When NiTi martensite is calculated with PET-OMat-S (machine-learned potential) (remark: without LO-TO splitting), the ω_max(Γ) is 239 cm⁻¹.
We ran DFT-PBEsol on beta-HgS in F-43m (remark: without LO-TO splitting) and found that its ω_max(Γ) is 170 cm⁻¹. In experiments on HgS (F-43m), the highest zone-centre phonon is 177 cm⁻¹ (film, optical spectra).
When SrMgAgSn2 in I-4m2 (-3% uniaxial strain along [001]) is calculated with HSE03 (remark: without LO-TO splitting), the ω_max(Γ) is 238 cm⁻¹.
When δ-WN in P-6m2 (+2% biaxial strain in the (10-10) plane, other dimensions held) is calculated with DFT-PBEsol (remark: without LO-TO splitting), the ω_max(Γ) is 440 cm⁻¹.
When BaIrH6 in R-3m is calculated with DFT-r2SCAN (remark: without LO-TO splitting), the ω_max(Γ) is 2142 cm⁻¹.
When HfWMn4 in P-3m1 is calculated with DFT-PBEsol (remark: without LO-TO splitting), the ω_max(Γ) is 323 cm⁻¹.
When Sr3CoRuO6 in C2/c is calculated with r2SCAN+U (remark: without LO-TO splitting), the ω_max(Γ) is 657 cm⁻¹.
When Ta3Nb4 in I4/mmm (-1.5% biaxial strain in the (110) plane) is calculated with DFT-PBEsol (remark: without LO-TO splitting), the ω_max(Γ) is 216 cm⁻¹.
When FePdSbO6 in P-31c is calculated with r2SCAN+U (remark: without LO-TO splitting), the ω_max(Γ) is 693 cm⁻¹.
When In4AlPAs4 in Imm2 is calculated with PET-OMat-S (machine-learned potential) (remark: without LO-TO splitting), the ω_max(Γ) is 358 cm⁻¹.
When M'-YTaO4 in P2/c is calculated with r2SCANh (remark: without LO-TO splitting), the ω_max(Γ) is 827 cm⁻¹. In experiments on YTaO4 (P2/c), the highest zone-centre phonon is 818 cm⁻¹ (M' (modified monoclinic), powder, Raman-active modes only, Raman spectroscopy).
When InGeTe2 in R-3m (-1.5% biaxial strain in the (0001) plane) is calculated with DFT-r2SCAN (remark: without LO-TO splitting), the ω_max(Γ) is 149 cm⁻¹.
We ran PET-OMat, harmonic, on a structure that the potential relaxed and DFT didn't on delafossite LaCuO2 in R-3m (remark: without LO-TO splitting) and found that its ω_max(Γ) is 633 cm⁻¹. As measured, LaCuO2 (R-3m) has a highest zone-centre phonon of 652 cm⁻¹ (3-layer polytype, powder, Raman).
We ran r2SCAN+D4 on C in Fd-3m (+2.4% uniaxial strain along [111], other dimensions held) (remark: without LO-TO splitting) and found that its ω_max(Γ) is 1321 cm⁻¹. When unstrained C (diamond, Fd-3m) is measured, the highest zone-centre phonon is 1332 cm⁻¹ (single crystal, T2g, Raman).
When Al2SnSe4 in Cccm is calculated with r2SCAN+rVV10 (remark: has imaginary modes; without LO-TO splitting), the ω_max(Γ) is 428 cm⁻¹.
We ran DFT-r2SCAN on Li3ScAs2 in P-3m1 (remark: without LO-TO splitting) and found that its ω_max(Γ) is 476 cm⁻¹.